DFT results

yttrium palladium germanide (Y₃Pd₄Ge₄) (Immm) | r2SCAN | bulk modulus B_0: 121 GPa
NbVW₄Mo₂ intermetallic (P4̄m2) | r2SCAN | abs. cross section per particle volume (small sphere in water, 400–700 nm): 11 μm²/μm³ | abs. cross section per particle volume (small sphere in water, 700–1350 nm): 4.1 μm²/μm³
Ti6Fe5Zn (Immm) | r²SCAN + spin-orbit coupling | magneto-crystalline anisotropy energy density K_MCA: 0.016 MJ/m³ | magnetocrystalline anisotropy (MCA): 0.0033 meV per magnetic atom | μ₀M_spin: 0.10 T
amorphous Ta₀.₄₈W₀.₂₆Ge₀.₁₇Ti₀.₀₉O₂.₅ | r²SCAN+rVV10 (remark: a learned potential made the glass; the cells have voids; this method failed its lab check; its conductivities tend to be low) | κ_AF(300 K): 0.543 W/m-K | thermal diffusivity at 300 K: 0.273 mm²/s
hexagonal GaN(112̄0) covered by pyrite-type CuS₂(110) | r²SCAN+rVV10 | minimum atom–atom distance between film and substrate: 1.75 Å | interfacial dipole: 0.33 eV
Sr(OH)₂ (Pnma) | PBE0 | theoretical energy band gap: 6.59 eV
Ti₂MoPd intermetallic (Fm3̄m), neutral antisite palladium on the titanium sublattice (Pd_Ti), 32-atom host supercell, chemical potentials taken from the elemental phases | optB86b-vdW (remark: doubtful: it includes the strain energy of another functional's geometry) | E_form: 1.19 eV
TiFeIr₆ intermetallic (P4/mmm) | r2SCAN | magnitude of the Fe spin magnetic moment with spin-orbit coupling: 3.25 μB
barium iridium tantalum oxide (Ba₄Ir₃TaO₁₂) (R3̄m) | r2SCAN | average on-site force constant of Ba: 89 N/m | average on-site force constant of Ir: 623 N/m | average on-site force constant of Ta: 456 N/m | average on-site force constant of O: 201 N/m
CsTlIBr (R3m) | r²SCAN+rVV10 | zz component of the I electric-field-gradient tensor in its principal axis system: 1.82 ×10²¹ V/m² | asymmetry parameter of the electric field gradient at I: 0.00 | magnitude of e²qQ/h at the I site: 30.3 MHz | position of the highest-frequency peak in the iodine NQR spectrum: 9.08 MHz | zz component of the Br electric-field-gradient tensor in its principal axis system: 0.074 ×10²¹ V/m² | asymmetry parameter of the electric field gradient at Br: 0.00
C₁₆H₁₉ClO₂S (P1̄) | r²SCAN+rVV10 | zz component of the S electric-field-gradient tensor in its principal axis system: -19.2 ×10²¹ V/m² | asymmetry parameter of the electric field gradient at S: 0.34 | magnitude of e²qQ/h at the S site: 32.2 MHz | position of the highest-frequency peak in the sulfur NQR spectrum: 16.4 MHz | zz component of the Cl electric-field-gradient tensor in its principal axis system: 34.9 ×10²¹ V/m² | asymmetry parameter of the electric field gradient at Cl: 0.08
tetragonal Cu₂CdSnS₄(103) covered by hexagonal Tc(101̄1) | r²SCAN+rVV10 (remark: this method failed a lab check: work of separation) | work of separation: 3.29 J/m^2
TlPbSCl (P3m1) | r²SCAN+rVV10 | average volume per atom: 29.1 A^3/atom
Pnma Cr3C(010) on F-43m GaN(110) | r²SCAN+rVV10 (remark: this method failed a lab check: work of separation) | work of separation: 4.29 J/m^2
lithium tantalum oxide (LiTaO₃) (Cmcm) | r2SCAN | hull distance: 51 meV per atom | cohesive energy of the solid: 6.51 eV/atom | density: 7.24 g cm⁻³ | ΔE_f with SOC: -2.892 eV/atom [experimental value: LiTaO3 (R3c): density = 7.45 g/cm³ (single crystal, trigonal 3m); LiTaO3 (rhombohedral, R3c): formation enthalpy = -1416 kJ/mol (powder, 298 K, oxide melt solution calorimetry with thermochemical cycle)]
CoTiTeO₆ (P3̄1c) | HSE06 | maximum absolute site-projected moment within Co spheres: 2.69 μB
AlB2-type CrB₂ | rev-vdW-DF2 | effective isotropic shear modulus μ: 191 GPa | E_iso: 462 GPa | polycrystalline Poisson's ratio ν: 0.207 | elastic constant C11: 614 GPa | elastic constant C12: 142 GPa | elastic constant C13: 111 GPa [experimental value: shear modulus = 175 GPa (single crystal, 300 K, rectangular parallelepiped resonance), Young's modulus = 540 GPa, Poisson's ratio = 0.207 (300 K, Hill average of measured elastic constants), C11 = 583.7 GPa (single crystal, 300 K, rectangular parallelepiped resonance), C12 = 117.3 GPa (single crystal, 300 K, rectangular parallelepiped resonance), C13 = 119.7 GPa (single crystal, 300 K, rectangular parallelepiped resonance)]
La₃Sb₂Se (P3̄m1) | r²SCAN+rVV10 | hyperbolic spectral bandwidth Δ(ħω): 0.00 eV | average imaginary part of the interband relative permittivity (800–2500 nm): 2.2
TaWMo₃ intermetallic (Cm) | MACE-MPA-0 (machine-learned potential) | average volume per atom: 16.3 A^3/atom
monoclinic HfO₂, tantalum–sulfur complex (Ta_Hf–S_O) | HSE06 (remark: S_O–Ta_Hf(+5) may not be converged; the host may rearrange around S_O–Ta_Hf(+5); a level of S_O–Ta_Hf may be missing) | metastable trap level E_t − E_v (6+/5+): 0.14 eV | metastable trap depth E_c − E_t (6+/5+): 5.55 eV | metastable trap level E_t − E_v (5+/4+): 1.92 eV | metastable trap depth E_c − E_t (5+/4+): 3.77 eV
Ti₂Sn intermetallic (P6₃/mmc) | r²SCAN + spin-orbit coupling (remark: The undoped crystal's own electrons and holes change the coefficient by 10 μV/K or more up to 10²¹ per cm³ at 300 K, up to 10²¹ at 600 K and up to 10²¹ at 900 K, and the second set's often at heavier doping and lower temperature too. Those values hang on the overlap, and on giving electrons and holes the same relaxation time. HSE06 gives these bands no gap) | intrinsic electron or hole concentration at 300 K: 2.2e+20 cm⁻³ | intrinsic electron or hole concentration at 600 K: 5.9e+20 cm⁻³ | intrinsic electron or hole concentration at 900 K: 1.2e+21 cm⁻³
ZrAgZn2 (P4/mmm) | r2SCAN | G-modulus: 35.2 GPa | elastic modulus (E): 95.3 GPa | Poisson's ratio σ: 0.35 | density: 8.10 g cm⁻³ | inverse volume compressibility: 108 GPa | elastic anisotropy (universal index): 4.6
P42/mnm RuO2(110) on Pnma Rb2ZnCl4(010) | r²SCAN+rVV10 | minimum atom–atom distance between film and substrate: 1.91 Å | interfacial dipole: 0.28 eV
C₉H₁₃EuN₄O₉ (P1̄) | r²SCAN+rVV10 | d ln M/d ln V: 0.17 | inverse volume compressibility: 29.3 GPa
CdAlSbTe (R3m) | perturbation theory (r²SCAN) | optical dielectric constant (AMSET input): 9.0
Al2SSe2 (P-3m1) | rev-vdW-DF2 | bulk modulus B_0: 39 GPa
YMg11Pd (C2/m), (010) surface, ending in 2 Mg over 2 Mg and 2 Mg and, on the other side, ending in 2 Mg over 2 Mg and YMgPd | r2SCAN | avg. surface energy γ_s: 0.88 J/m^2 | mean surface stress (f_xx + f_yy)/2 (tension positive): 0.3 N/m
C6H6 (Pbca) | r²SCAN+rVV10 | C 2p orbital occupancy per atom: 3.2 | occupied C 2p band center relative to the valence band maximum: -4.22 eV | H 1s orbital occupancy per atom: 0.7 | occupied H 1s band center relative to the valence band maximum: -4.97 eV
Sc₂HfCuAu₂Zn₃ (Amm2) | r2SCAN | zz component of the Cu electric-field-gradient tensor in its principal axis system: 1.11 ×10²¹ V/m² | asymmetry parameter of the electric field gradient at Cu: 0.93 | magnitude of e²qQ/h at the Cu site: 5.89 MHz | position of the highest-frequency peak in the copper NQR spectrum: 3.35 MHz
silver gold germanide (Ag₄Au₄Ge) (I4/mmm) | r2SCAN | density: 13.69 g cm⁻³ | average nearest-neighbour interatomic distance: 2.856 Å | cell length a: 8.621 Å | c: 4.216 Å | average Au-site bond length (12 nearest neighbors): 2.917 Å
hafnium sulfide (HfS₂) (Fd3̄m) | r²SCAN + spin-orbit coupling (remark: The undoped crystal's own electrons and holes change the coefficient by 10 μV/K or more up to 10¹⁸ per cm³ at 900 K, and the second set's often at heavier doping and lower temperature too. Those values hang on the gap, and on giving electrons and holes the same relaxation time. r2SCAN usually makes a gap too narrow. HSE06 gives these bands a gap of 1.37 eV) | thermopower S (undoped, T = 600 K): -378 μV/K | thermopower S (undoped, T = 900 K): -259 μV/K
Sr2CaPd3Sb4 (P-4m2) | r²SCAN+rVV10 | magnitude of e²qQ/h at the Ca site: 0.233 MHz | position of the highest-frequency peak in the calcium NQR spectrum: 0.050 MHz